First-principles data

Task: estimate the r2SCAN meta-GGA result for Cs2NaTaO4 in P21/m.
Answer: cell volume per atom 21 A^3/atom

Task: estimate the r2SCAN meta-GGA result for B$_2$N in I$\bar{4}$m2, tetragonal.
Answer: cell volume per atom 7 A^3/atom

Task: estimate the r²SCAN+rVV10 result for Cs3PdSb in I-43m.
Answer: cell volume per atom 42 A^3/atom

Task: estimate the r2SCAN meta-GGA result for Cs$_3$MoO$_3$ in C2/m, monoclinic.
Answer: cell volume per atom 24 A^3/atom

Task: estimate the DFT (PBE) result for Ca$_5$Sb$_3$ in P6$_3$/mcm, hexagonal.
Answer: cell volume per atom 31 A^3/atom
As measured, it has a volume of 31.02 Å³/atom (diffraction).

Task: estimate the vdW-DF-cx result for ordered Ta$_{0.5}$Nb$_{0.5}$SCl in P3m1, trigonal.
Answer: cell volume per atom 19 A^3/atom

Task: estimate the r2SCAN meta-GGA result for zinc-blende BP in F-43m.
Answer: cell volume per atom 12 A^3/atom
In experiments on BP (F-43m), the volume is 11.77 Å³/atom (diffraction).

Task: estimate the r2SCAN meta-GGA result for SrPdAl$_2$ in Cmcm, orthorhombic.
Answer: cell volume per atom 23 A^3/atom

Task: estimate the r²SCAN+rVV10 result for HgCd$_2$F$_6$ in P$\bar{3}$m1, trigonal.
Answer: cell volume per atom 13 A^3/atom

Task: estimate the HSE06 hybrid DFT result for octalithium plumbate in R$\bar{3}$, rhombohedral.
Answer: cell volume per atom 9 A^3/atom
When it is measured, the volume is 9.24 Å³/atom (diffraction).

Task: estimate the r²SCAN+rVV10 result for Y$_2$SiTe in R$\bar{3}$m, rhombohedral.
Answer: cell volume per atom 27 A^3/atom

Task: estimate the r²SCAN+D4 result for CPNCl$_2$ in P2$_1$, monoclinic.
Answer: cell volume per atom 24 A^3/atom

Q: What does MACE-MPA-0 (machine-learned potential) give for C15 ZrW$_2$ ((110) plane strained biaxially by +0.5%)?
A: The cell volume per atom is 19 A^3/atom.
Experiment gives unstrained ZrW2 (Fd-3m) a volume of 18.36 Å³/atom (diffraction).

Q: What does r2SCAN meta-GGA give for RbBaI$_3$ in Pnma, orthorhombic?
A: The cell volume per atom is 47 A^3/atom.

Task: estimate the DFT (PBEsol) result for TaGa$_3$ in I4/mmm, tetragonal ((001) plane strained biaxially by -1.2%).
Answer: cell volume per atom 15 A^3/atom
Measurements on unstrained TaGa3 (I4/mmm) find a volume of 16.05 Å³/atom (diffraction).

Q: What does PBE+D4 give for aluminium (at 15 gigapascals)?
A: The cell volume per atom is 14 A^3/atom.
Experimentally, Al (Fm-3m) at ambient pressure has a volume of 16.60 Å³/atom (diffraction).

Q: What does DFT (PBE) give for MnHg in Pnma, orthorhombic?
A: The cell volume per atom is 18 A^3/atom.
As measured, MnHg (Pm-3m) has a volume of 18.38 Å³/atom (diffraction).

Q: What does r²SCAN+U+rVV10 give for LiFe$_2$Cl$_5$ in I4$_1$/amd, tetragonal?
A: The cell volume per atom is 24 A^3/atom.

Q: What does PBE+U give for FeMn$_2$Ti$_2$O$_8$ in Cmce, orthorhombic?
A: The cell volume per atom is 12 A^3/atom.

Task: estimate the DFT (PBE) result for Si2GeSn in Fmm2 (-1.5% uniaxial strain along [010]).
Answer: cell volume per atom 26 A^3/atom

Task: estimate the PW91 result for rock-salt scandium mononitride.
Answer: cell volume per atom 11 A^3/atom
Experimentally, ScN (Fm-3m) has a volume of 11.39 Å³/atom (diffraction).

Task: estimate the DFT (PBE) result for cubic boron monoarsenide.
Answer: cell volume per atom 14 A^3/atom
Experimentally, it has a volume of 13.63 Å³/atom (diffraction).

Task: estimate the r²SCAN+rVV10 result for Sr$_2$YSbO$_6$ in Fm$\bar{3}$m, cubic.
Answer: cell volume per atom 14 A^3/atom

Q: What does DFT (PBEsol) give for Cs2ZrF6 in Fm-3m?
A: The cell volume per atom is 22 A^3/atom.
Experimentally, Cs2ZrF6 (P-3m1) has a volume of 19.81 Å³/atom (diffraction).